Simulation summary

Crystal & Space group & Theory & Remark & Formation energy per atom [eV per atom] & expt. \\
\hline
AgCrTiS₄ & No. 10 & DFT (r2SCAN) & - & -1.05 & - \\
MgCd₃Zn₂Se₆ & No. 156 & r2SCAN+rVV10 & - & -0.85 & - \\
NaSnAs & No. 166 & r2SCAN+rVV10 & - & -0.32 & - \\
YIrO₅ & No. 15 & DFT (r2SCAN) & - & -1.68 & - \\
SrTi₂O₅ & No. 59 & hybrid DFT (HSE06) & - & -3.26 & - \\
ordered Cs₀.₅K₀.₅AgTe & No. 164 & PET-OMAD-S (machine-learned potential) & - & -0.61 & - \\
NaGe3P3 & Pmc21 & BLYP & - & -0.21 & - \\
C15 ZrMo₂ & No. 227 & DFT-PBEsol & - & -0.13 & formation enthalpy = -17.4 kJ/mol (powder, high-temperature direct synthesis calorimetry) \\
C38-type MnAlGe & - & DFT (r2SCAN) & - & -0.20 & - \\
Sr₂PbSnO₆ & No. 14 & hybrid DFT (HSE06) & - & -1.98 & - \\
Mg₃Zn₄Se₇ & No. 146 & r2SCAN+rVV10 & - & -1.08 & - \\
RuAl₃ & No. 194 & RPA@r2SCAN & - & -0.54 & - \\
Zn₁₁SnTe₈Se₄ & No. 1 & r2SCAN+rVV10 & - & -0.56 & - \\
TaRhAu2 & Pmma & DFT (r2SCAN) & - & -0.25 & - \\
RbKCd3O4 & Cm & DFT (r2SCAN) & - & -1.24 & - \\
SrCl₂·6H₂O & No. 150 & r2SCAN+rVV10 & - & -1.35 & formation enthalpy = -1.2949 eV/atom (298 K) \\
CaSiP₂ & No. 122 & DFT (r2SCAN) & - & -0.79 & - \\
ordered Hf₀.₂Ti₀.₈C & No. 166 & optB88-vdW & doubtful: it includes the strain energy of another functional's geometry & -1.03 & - \\
Zr5Cr & Cmmm & AM05 & doubtful: it includes the strain energy of another functional's geometry & 0.17 & - \\
YMnIr₂Al & No. 119 & DFT (r2SCAN) & not the ground state & -0.76 & - \\
CsRb₂InAs₂ & No. 72 & r2SCAN+rVV10 & - & -0.58 & - \\
Mo₂SnC & No. 160 & DFT-PBEsol & - & -0.04 & - \\
CaAgMgSi₂ & No. 119 & rev-vdW-DF2 & - & -0.36 & - \\
CaRh3Ge2 & P6/mmm & PET-MAD-S 1.6 (machine-learned potential) & - & -0.76 & - \\
Cr₇Ge & No. 11 & DFT (r2SCAN) & - & 0.02 & - \\
Rb₂Hg₃Pb₂S₈ & No. 2 & PET-MAD-S 1.6 (machine-learned potential) & - & -0.50 & - \\
KBaHgAs & No. 216 & r2SCAN+rVV10 & - & -0.78 & - \\
Sr₃Cu₂Zn₄ & No. 12 & DFT (r2SCAN) & - & -0.15 & - \\
SrAgGaF₆ & No. 163 & DFT (r2SCAN) & - & -2.93 & - \\
Li₅NbO₅ & No. 12 & DFT (r2SCAN) & - & -2.45 & - \\
K2Tl3NpS6 & C2/m & r2SCAN+rVV10 & - & -0.93 & - \\
Zn5Ga2Al4 & C2/m & DFT (r2SCAN) & - & 0.09 & - \\